Computed values

TaB<sub>2</sub>(0001) (P6/mmm) deposited on CuScO<sub>2</sub>(11-22) (P6<sub>3</sub>/mmc) / r2SCAN+rVV10 (remark: this method failed a lab check: work of separation) / ideal work of separation: 2.67 J m⁻²
AlFeCu<sub>2</sub>O<sub>4</sub> [P-3m1] / rigid-ion Morse (force field) / cell volume per atom: 10.4 Å³ per atom
rhombohedral perovskite GaLaO<sub>3</sub> / r²SCAN / effective mass of conduction electrons within the a–b plane: 0.57 m_0 / m<sub>e</sub>*[001]: 0.38 m_0
YNbP<sub>2</sub>O<sub>12</sub>S [Cc] / r²SCAN / cell volume per atom: 15.5 Å³ per atom
AuScBaS<sub>3</sub> (110) surface [Cmcm], film 3.8 angstroms in thickness / r²SCAN / calculated band-gap energy: 1.83 eV
Ga<sub>2</sub>Mg<sub>3</sub>Ba [C2/m] / r²SCAN / unscreened intraband plasma energy: 3.42 eV / smallest principal Drude plasma energy ħω_p: 2.41 eV / first (lowest) plasmon energy: 10.95 eV / quasi-static Q<sub>LSPR</sub> (−ε<sub>1</sub>/ε<sub>2</sub>) at 633 nm: 0.09 / total solar absorptance of an opaque surface: 40 % / daylight transmittance of a 10 nm film: 22 %
full-Heusler VRu<sub>2</sub>Ge (110) surface / r2SCAN+rVV10 / work function Φ: 4.61 eV
InZr<sub>3</sub>N [Pm-3m] / r²SCAN / density: 7.293 g/cm^3 / average nearest-neighbor distance: 2.441 Å / lattice parameter along the a axis: 4.509 Å / avg. NN distance at the Zr site (2 neighbors): 2.254 Å
C-type Y<sub>2</sub>O<sub>3</sub>, Sr atom occupying an Y lattice site (Sr<sub>Y</sub>), on the 8a site, fractional coordinates 0, 0, 0 / DD-RSH-CAM (remark: further charges may be stable) / (0/-) thermodynamic transition level above the valence band edge: 1.94 eV / (0/-) thermodynamic transition level below the conduction band edge: 5.12 eV
MgCu<sub>3</sub>Si<sub>4</sub>O<sub>12</sub> [P2<sub>1</sub>/m] / r2SCAN+U / magnetic moment: 0.00 μ_B/atom
Na(100) (Im-3m) deposited on CuS<sub>2</sub>(100) (Pa-3) / r2SCAN+rVV10 / ideal work of separation: 3.91 J m⁻² / minimum interfacial distance: 2.62 Å / work function of Na minus that of CuS<sub>2</sub>: -2.61 eV
In<sub>2</sub>NiCoLa<sub>6</sub> [P-1] / r²SCAN / worst-axis resistivity scaling figure of merit ρ<sub>0</sub> × λ: 36.3 ×10⁻¹⁶ Ω m²
CuB2O4 [I-42d] / r2SCAN and HSE06 / electronic part of the relative permittivity (ε<sub>el</sub>): 3.15 / lattice contribution to the static dielectric constant: 2.72 / optical index n: 1.77 / optical anisotropy Δn: 0.023 / below-bandgap Fresnel reflectance: 0.078 / optical polarizability: 6.16 Å³ per formula unit; vs measured: refractive index 1.75 (at 589 nm), size of the birefringence 0.0031 (at 800 nm, 293 K, static birefringence at the 1.55 eV probe energy)
RbKAgSb [P21/m] / r2SCAN+rVV10 / V<sub>zz</sub>(Rb): -2.93 ×10²¹ V/m² / rubidium electric field gradient (EFG) asymmetry parameter: 0.08 / modulus of the rubidium nuclear quadrupole coupling e²Qq/h: 9.45 MHz / frequency of the uppermost Rb NQR line: 4.73 MHz / V<sub>zz</sub>(K): 0.79 ×10²¹ V/m² / potassium electric field gradient (EFG) asymmetry parameter: 0.72
BaPd2H4 [I41/a] / r²SCAN / ΔH<sub>f</sub>: -0.39 eV/atom
Pt<sub>3</sub>LaGe<sub>2</sub> [P6<sub>3</sub>/mmc] / r²SCAN / cell volume per atom: 18.8 Å³ per atom